Calculated properties

Compound	Space group	Theory	Result	experimental value
CsPrMgCd2S5	P3m1	r2SCAN meta-GGA	formation energy -1.48 eV/atom	-
cubic potassium manganese trifluoride	-	LAK	volume 14.7 Å³/atom	volume 14.70 Å³/atom (298 K, diffraction)
Sr3CoON2	No. 123	r2SCAN meta-GGA	electrons per atom (filled shells, Co 3d) 7.2; band centre from the valence band top (filled shells, Co 3d) -3.07 eV; electrons per atom (filled shells, O 2p) 5.4; band centre from the valence band top (filled shells, O 2p) -2.72 eV; electrons per atom (filled shells, N 2p) 4.6; band centre from the valence band top (filled shells, N 2p) -1.87 eV	-
WNi2Cu	No. 123	r2SCAN meta-GGA	interband ε2 (3 eV) 24; interband ε2 (5 eV) 9.1	-
MgHg2Cd2Se5	I-4m2	r2SCAN+rVV10	highest phonon frequency 313 cm-1; highest longitudinal phonon frequency at gamma 313 cm-1	-
Sc3Mg2In	P4/mmm	r2SCAN meta-GGA	states at the Fermi level 0.82 per eV per atom	-
Ca2Mg3Cu	No. 166	PET-OMAD-S (machine-learned potential)	lowest optical phonon at the zone centre (negative if imaginary) 53.98 cm⁻¹	-
ScMoB4	No. 71	r2SCAN meta-GGA	mean Bader basin volume (Sc) 8.5 Å³; mean Bader basin volume (Mo) 12.7 Å³; mean Bader basin volume (B) 8.4 Å³	-